Calculated properties

zinc-blende beryllium sulfide, -1.5% [111] uniaxial strain by DFT-PBEsol => unit cell dimension a 4.821 angstrom, density ρ 2.435 g cm⁻³, average nearest-neighbor distance 2.075 angstrom, shortest S–neighbor distance in the first coordination shell 2.075 angstrom, longest S–neighbour distance in the first coordination sphere 2.092 angstrom, mean strain normal to the load axis 0.266 %; vs expt.: unstrained BeS (ZnS type, F-43m): density 2.36 g/cm³; unstrained BeS (sphalerite, F-43m): a = 4.86 Å (powder)
triclinic CoVOF6 (P1, No. 1) by r2SCAN+rVV10 => density ρ 3.44 g cm⁻³, cohesive energy 4.56 eV per atom
CsLa(SeO4)2 (P21/c) by DFT (r2SCAN) => calculated direct gap Eg^dir 4.74 eV
hexagonal NaLi5N2 (P6/mmm, No. 191) by DFT (r2SCAN) => formation enthalpy -0.34 eV per atom
rhombohedral CsKCo2O5 (R-3m, No. 166) by DFT (r2SCAN) => density ρ 4.00 g cm⁻³, cohesive energy 4.13 eV per atom
NaLaHf2O6 (P4/mmm) by DFT-PBE => formation enthalpy -3.18 eV per atom
WSe2 with Nb impurities at 10^18 cm⁻³, grown at 600 °C under conditions corresponding to 0.1 on a scale from anion-poor (0) to anion-rich (1) by r2SCAN => log₁₀(p/cm⁻³) 17.76, acceptor energy level 0.0823 eV, chemical-potential supersaturation -0.962 eV
tetragonal silver indium selenide by hybrid DFT (HSE06) => calculated direct gap Eg^dir 0.93 eV; vs expt.: band gap 1.2 eV
beta-molybdenum diboride by DFT-PBEsol => bulk resistivity at room temperature 9.4 μΩ·cm; vs expt.: MoB2 (hexagonal, P6/mmm): resistivity 45 μΩ cm
trigonal TaNbC (P3m1, No. 156) by DFT (r2SCAN) => density of states within about 0.2 eV of the Fermi energy 0.244 states/eV per atom, average Fermi velocity 4.095 10⁵ m/s
cubic ZnO (zinc oxide) (F-43m, No. 216), under 4 GPa pressure by PET-MAD-S 1.6+D3(BJ) (machine-learned potential) => volume 11.4 Å³/atom; vs expt.: ZnO (P63mc) at ambient pressure: volume 11.90 Å³/atom (298 K, diffraction)
diyttrium carbide electride by r2SCAN+rVV10 => net magnetic moment μ 0.10 μ_B/atom
(11-20)-oriented hexagonal CoCu surface (P-6m2, No. 187), film 4.9 angstroms in thickness by PET-OMat-S (machine-learned potential) => surface formation energy 1.95 J/m2
cubic SrY3Pd4 (Im-3m, No. 229), wavelength: 633, thickness: 10 by DFT-PBEsol => b* value 11, C* value in CIELAB colour space 12, solar absorption efficiency of a flat surface 42 %, luminous transmittance in daylight (10 nm film) 45 %, hyperbolic bandwidth 0.00 eV, polarization-dependent reflectance difference (633 nm) 0 points
orthorhombic BeHgZn2Te4 (Pmm2, No. 25), Br_Te (next to 2 Be and 2 Hg), sublattice concentration 1/16 by DFT-PBEsol => unit cell dimension a 4.245 angstrom, unit-cell edge length b 4.243 angstrom, c-axis lattice parameter 12.48 angstrom, mean distance between the dopant and its 4 nearest neighbours 2.741 angstrom, ΔV_atom/V_atom 0.648 %
orthorhombic BaAg2SiTe4 (I222, No. 23) by r2SCAN+rVV10 => B0 32 GPa